Simulation summary

DFT-PBE gives Se substituting for As in In3NAsSb (P3m1) (1 in 4) (remark: doubtful) a density of states N(E) averaged over approximately E_F ± 0.4 eV of 0.209 states/eV per atom. hybrid DFT (HSE06) predicts that lithium aluminum nitride (Pn3̄m) has a computed minimum direct band gap of 3.52 eV. In the lab, Li3AlN2 (Ia-3) shows a band gap of 4.4 eV (direct). hybrid DFT (HSE06) predicts that CoMoO₅P (C2/c) has a total magnetic moment per atom of 0.00 μB per atom. DFT (r2SCAN) gives Sb₆O₁₃ (Cm) a density of 5.64 g/cm^3, a formation energy ΔE_cp relative to the most competing phases of 47 meV atom⁻¹ and a cohesive energy E_c of 4.17 eV/atom. TASK predicts that boron nitride (F4̄3m) has a computed direct–fundamental bandgap difference (TASK) of 4.91 eV. r2SCAN+rVV10 predicts that Na₄Si₃B₃O₁₂Cl (P4̄3n) has a volume per atom of 12.4 Å3/atom. DFT (r2SCAN) predicts that RuTiWTa (F4̄3m) has a volume per atom of 15.5 Å3/atom. DFT (r2SCAN) predicts that RhCo3 (Cmmm) has a density of states N(E) averaged over approximately E_F ± 0.2 eV of 0.833 states/eV per atom, an average v_F of 3.773 10⁵ m/s, a near-E_F spin polarization of -59.07 % and a largest on-site spin moment of 2.018 μ_B. r2SCAN+rVV10 predicts that InSiSe3 (P-31m) has a density of 5.05 g/cm^3, a formation energy ΔE_cp relative to the most competing phases of -52 meV atom⁻¹ and a cohesive energy E_c of 3.73 eV/atom. DFT (r2SCAN) gives Ru₂GdP₂ (I4/mmm) a formation energy per atom of -1.11 eV/atom. DD-r2SCANH with spin-orbit coupling predicts that BiB₃S₆ (R3) has a computed VBM–CBM gap of 2.95 eV. r2SCAN+rVV10 gives BiMnLaO (P4/nmm) a total magnetic moment per atom of 0.00 μB per atom. PBE+D3(BJ) predicts that rock-salt lanthanum monosulfide (+2% biaxial strain in the (001) plane) has a volume per atom of 25.5 Å3/atom. When unstrained LaS (Fm-3m) is measured, the volume is 24.24 Å³/atom (diffraction). DFT (r2SCAN) predicts that vanadia (C2) has a formation energy per atom of -2.42 eV/atom. In the lab, V2O5 (Pmmn) shows a formation enthalpy of -370.6 kcal/mol (298.15 K). DFT-PBEsol predicts that LaAuSn (P63mc) (remark: doubtful) has a density of states N(E) averaged over approximately E_F ± 0.2 eV of 0.129 states/eV per atom. DFT (r2SCAN) gives Sn₄Au₄Sc (P3m1) an incompressibility of 84 GPa. DFT (r2SCAN) predicts that CrNiS₂ (R3m) has a density of 4.65 g/cm^3, a formation energy ΔE_cp relative to the most competing phases of 62 meV atom⁻¹, a cohesive energy E_c of 4.24 eV/atom and a total density of states (TDOS) at E_F of 0.56 per eV per atom. DFT-PBEsol predicts that rutile-type silicon dioxide has an effective mass of electrons of 0.43 m_0. In the lab, SiO2 (amorphous) shows an electron mass of 0.5 m_e (film, tunnelling effective mass, thermally grown thin oxide, Fowler-Nordheim tunnelling). r2SCAN+rVV10 predicts that As₂PoTe₂ (C2/m) has a formation energy ΔE_cp relative to the most competing phases of 24 meV atom⁻¹. isotropic Eliashberg theory in PBEsol predicts that calcium (P6₃/mmc) has a superconducting transition temperature from isotropic Eliashberg theory of 0.0 K. TASK predicts that ZnK₄As₂ (R3̄m) (at 1 GPa) has an effective mass of electrons of 0.37 m_0. CHGNet 0.3.0 (machine-learned potential) predicts that hcp elemental silver (+1% uniaxial strain along [1-100]) has a lowest q = 0 optical phonon frequency ν_opt (minus sign if imaginary) of 47.23 cm-1. DFT (r2SCAN) gives Rh₂NiLi (Imm2) a computed VBM–CBM gap of 0.00 eV. DFT (r2SCAN) gives CrSeI (P4₂/mmc) a m*_DOS,e of 0.51 m_0, a lightest principal electron mass of 0.06 m_0, a largest principal value of the conduction-band effective mass tensor of 4.50 m_0, an energy separation to the next conduction band at the CBM of 0.19 eV, a hole DOS mass of 1.34 m_0 and a minimum eigenvalue of the hole effective-mass tensor of 0.10 m_0. DFT-PBE predicts that the (1 1 0) surface plane of rock-salt lithium iodide (4.3 Å film) has a computed VBM–CBM gap of 3.93 eV. In the lab, bulk LiI (NaCl structure, Fm-3m) shows a band gap of 6.1 eV. DFT-PBEsol gives Pd₂SbAs (P6̄m2) a formation energy per atom of -0.36 eV/atom. DFT (r2SCAN) gives Be₂CuIr (Fm3̄m) an rms electron velocity at the Fermi level of 9.16 10⁵ m/s. hybrid DFT (HSE06) gives RaCaMo2O8 (P-3m1) a computed VBM–CBM gap of 6.04 eV. DFT-PBEsol gives Cd₂STe (P3m1) (remark: without LO-TO splitting) a top zone-centre optical mode of 258 cm-1. PET-OMAD-S (machine-learned potential) predicts that Ga₄AsN₃ (P4̄3m) has an incompressibility of 132 GPa. hybrid DFT (HSE06) gives PaLiF₆ (Fm3̄m) a computed VBM–CBM gap of 6.83 eV. PBEsol+DMFT at 600 K with U = 6.4 eV and a fixed double counting, paramagnetic predicts that FeAsSe (Pmn2₁) (u: 6.4, double counting: fixed, kelvin: 600) has an energy gap from paramagnetic DMFT of 0.0 eV, a ratio of the DMFT effective mass to the band mass of 2.2, a γ per formula unit (DMFT) of 19.2 mJ/(mol K²), a largest dynamically screened local magnetic moment along a single axis in the paramagnetic phase (DMFT) of 0.7 μ_B and a largest single-axis instantaneous local moment from dynamical mean-field theory of 1.80 μ_B. In the lab, FeAsSe (P21/c) shows a band gap of 0.6 eV (Arrhenius slope of resistivity).